Simulation summary

| Crystal | Space group | Theory | Remark | Result | expt. |
|---|---|---|---|---|---|
| HgSeO2F | P21/c | HSE06 | - | theoretical minimum direct energy gap 4.26 eV | - |
| CsSnBrCl2 perovskite | P4/mmm | HSEsol | - | theoretical minimum direct energy gap 0.73 eV; density 3.77 g/cm3; formation energy ΔEcp relative to the most competing phases 18 meV/atom | CsSnBrCl2 (alloy, Pm-3m): band gap = 2.42 eV (diffuse reflectance) |
| K4PbO3 | P2_1 | HSE06 | - | theoretical minimum direct energy gap 3.25 eV | - |
| RbBi2F7 | Cmcm | HSE06 | - | theoretical minimum direct energy gap 6.71 eV; theoretical band gap with SOC 5.71 eV | - |
| TlAsF4 | P21/m | HSE06 | - | theoretical minimum direct energy gap 5.64 eV; density 4.43 g/cm3; formation energy ΔEcp relative to the most competing phases 6 meV/atom | - |
| TbOCl (terbium oxychloride) | P4/nmm | PBE | 4f levels left out | theoretical minimum direct energy gap 5.10 eV | - |
| BaTiSeS2 | C222_1 | HSE06 | - | theoretical minimum direct energy gap 0.48 eV; density 4.49 g/cm3 | - |
| RbI2O5F | Pc | r2SCAN+rVV10 | - | theoretical minimum direct energy gap 3.57 eV | - |
| Pb(OH)2 (lead hydroxide) | C2/c | HSE06 | - | theoretical minimum direct energy gap 3.83 eV | - |
| CsCaCl3 (cesium calcium chloride) | I4/mcm | r2SCAN+rVV10 | - | theoretical minimum direct energy gap 6.12 eV | - |
| AgZnAuI4 | I-4 | r²SCAN | - | theoretical minimum direct energy gap 1.99 eV | - |
| CoS (cobalt(II) sulfide) | F-43m | r2SCANh | - | theoretical minimum direct energy gap 2.46 eV; density 4.05 g/cm3 | CoS (phase not stated): density = 5.45 g/cm³ (described as amorphous powder) |
| BaLu2HfO6 | R3 | HSE06 | - | theoretical minimum direct energy gap 6.12 eV; theoretical band gap with SOC 6.09 eV; density 8.78 g/cm3; formation energy ΔEcp relative to the most competing phases 83 meV/atom | - |
| ZnFe3O4 | C2/c | PBE+U | - | theoretical minimum direct energy gap 0.94 eV | - |
| KLi2Bi | Fm-3m | HSE06 | - | theoretical minimum direct energy gap 1.20 eV | - |
| Al4Sb2O9 | P321 | HSE06 | - | theoretical minimum direct energy gap 4.96 eV; theoretical band gap with SOC 4.22 eV | - |